DFT results

Si (P43212) by PBE -> V/N 18.4 A^3/atom; vs measured: Si (Fd-3m): volume 20.02 Å³/atom (298 K, diffraction)
delta′-Ti2N (I41/amd) by PET-OMat-S (machine-learned potential) (remark: without LO-TO splitting) -> highest-frequency Γ mode without LO–TO splitting 615 cm-1
Th-Ir-Au-Al compound Th$_{3}$Ir$_{2}$AuAl$_{3}$ (P$\bar{6}$2m, hexagonal), non-spin-polarized by r²SCAN -> enthalpy of formation -0.91 eV/atom
CeCu2P2 (I4/mmm) by PBE -> density 6.78 g/cc, decomposition energy ΔE$_{d}$ (compound minus competing phases) 37 meV atom⁻¹, cohesive energy 4.42 eV/atom, DOS at the Fermi level 0.61 per eV per atom
rubidium calcium iridium hydride RbCaIrH$_{6}$ (F$\bar{4}$3m, cubic) by r²SCAN -> density 4.65 g/cc, cohesive energy 3.20 eV/atom
cesium manganese iron arsenide Cs$_{3}$Mn$_{2}$Fe$_{4}$As$_{6}$ (Immm, orthorhombic) by PBE -> maximum local moment m$_{max}$ 3.01 μ_B, μ_0M_s 0.00 T, abs(P(E$_{F}$)) 0.0 %, energy gain of the FM state over the most stable alternative spin configuration -58 meV per magnetic atom
α-Sn, +1.6% (110) biaxial strain by LDA -> V/N 34.3 A^3/atom; vs measured: unstrained Sn (Fd-3m): volume 34.19 Å³/atom (diffraction)
Pb3SnSe3Br2 (P3m1) by r²SCAN+rVV10 -> m$_{e}$* 0.28 m0
Ca$_{2}$CuO$_{2}$Br$_{2}$ (I4/mmm, tetragonal) by r²SCAN linear response, Monte Carlo -> Néel point calculated by the linear-response method 236 K
thallium copper oxide TlCu$_{3}$O$_{2}$ (P$\bar{3}$m1, trigonal) by r²SCAN, averaged at 300 K -> average hole effective mass 1.267 m0
Cd(OH)2 (P-3m1) by r²SCAN+D3 -> density 4.99 g/cc, decomposition energy ΔE$_{d}$ (compound minus competing phases) -23 meV atom⁻¹; vs measured: density 4.79 g/cm³ (hexagonal)
SnPbSeTe (R3m) by LDA -> enthalpy of formation -0.37 eV/atom